compound & space group & case & functional & calculated min. direct gap [eV] & experimental value \\
\hline
zinc-blende GaAs & F-43m & -0.5% uniaxial strain along [110] & PBE0@PBE & 1.913 & unstrained GaAs (F-43m): band gap 1.43 eV (bulk) \\
NaCl & - & - & PBEsol+D3(BJ) & 5.314 & band gap 9.0 eV \\
zinc-blende BeSe & - & +1.5% axial strain in the [111] direction & HSE06@PBE & 5.265 & unstrained BeSe (zincblende, F-43m): smallest direct gap 5.5 eV (direct gap at zone centre) \\
LiBSiO$_{4}$ & I$\bar{4}$ & (001) plane strained biaxially by +1.6% & HSE06@PBE & 8.845 & - \\
CaO & - & +3% axial strain in the [001] direction & HSE06@PBE & 5.994 & unstrained CaO (NaCl structure, Fm-3m): smallest direct gap 6.88 eV (2 K, at X) \\
NaNCO & R3m & +2% equibiaxial strain in (11$\bar{2}$0), other strain components zero & LAK & 4.762 & - \\
Ga2TeSe & R3m & sheet, 3 layers & r²SCAN+D3(BJ) & 0.941 & GaTe0.5Se0.5 (alloy, monoclinic, C2/m): band gap 1.8 eV (nanostructure, photoluminescence) \\
AlNaGe & F$\bar{4}$3m & - & HSE06+D3(BJ) & 0.837 & - \\